First-principles data

DFT-r2SCAN run on TlHo (Pm-3m, No. 221) finished: volume = 26 Å3/atom [experiment: volume = 25.74 Å³/atom (diffraction)]
DFT-r2SCAN run on Sr3Au9In2 (Immm) finished: volume = 23 Å3/atom
DFT-r2SCAN run on Ti5Ga3O (P63/mcm) finished: volume = 14 Å3/atom
DFT-r2SCAN run on ordered Cs0.5Rb0.5HI2 (I422, No. 97) finished: volume = 41 Å3/atom
DFT-r2SCAN run on Sr3Pd5Al6 (Pmmn) finished: volume = 21 Å3/atom
DFT-r2SCAN run on K2CaCu3F12 (C2/m) finished: volume = 14 Å3/atom
DFT-r2SCAN run on Fr2SiB4O9 (C2, No. 5) finished: volume = 15 Å3/atom
DFT-PBEsol run on SnNi8 (I4/mmm, No. 139) finished: volume = 11 Å3/atom
DFT-r2SCAN run on Sn2Al2Au5 (P-1, No. 2) finished: volume = 21 Å3/atom
MS-B86bl run on Pt4LaIn (F-43m, No. 216) finished: volume = 19 Å3/atom
rev-vdW-DF2 run on MoTa4In4Se10 (Amm2, No. 38) finished: volume = 23 Å3/atom
r²SCAN+U run on cuprite (cuprous oxide) finished: volume = 13 Å3/atom [experiment: volume = 12.96 Å³/atom (diffraction)]
r²SCAN+rVV10 run on WAs2O8 (C2/m, No. 12) finished: volume = 13 Å3/atom
r²SCAN+rVV10 run on Pa2Na2Te5 (Cmce, No. 64) finished: volume = 31 Å3/atom
DFT-r2SCAN run on Al4Be2Co (Cmcm, No. 63) finished: volume = 12 Å3/atom
DFT-PBEsol run on ordered AgInTe1.5Se0.5 (C2, No. 5) finished: volume = 32 Å3/atom
DFT-r2SCAN run on GaRh3Pu2 (R-3m, No. 166) finished: volume = 18 Å3/atom
DFT-r2SCAN run on NaRbFrSb (P-3m1, No. 164) finished: volume = 45 Å3/atom
rev-vdW-DF2 run on ZrSBr (Pmmn) finished: volume = 24 Å3/atom
r²SCAN+rVV10 run on Pb0.733La0.267Se (Fm-3m, No. 225), random-alloy phase (remark: The cell didn't keep the structure that is given, since its atoms moved up to 0.9 Å from their sites and it was strained by 5%, so its values are those of a distorted form) finished: volume = 30 Å3/atom
DFT-r2SCAN run on Sr3Al2O6 (R-3m) finished: volume = 15 Å3/atom
CHGNet 0.3.0+D3(BJ) (machine-learned potential) run on tin monoxide (Pmn21, No. 31), -1% isotropic strain within the (100) plane finished: volume = 18 Å3/atom [experiment: unstrained SnO (P4/nmm): volume = 18.13 Å³/atom (296 K, diffraction)]
DFT-r2SCAN run on Ir3RuV4 (Pmc21, No. 26) finished: volume = 14 Å3/atom
DFT-r2SCAN run on KP4N7 (Pmn21, No. 31) finished: volume = 12 Å3/atom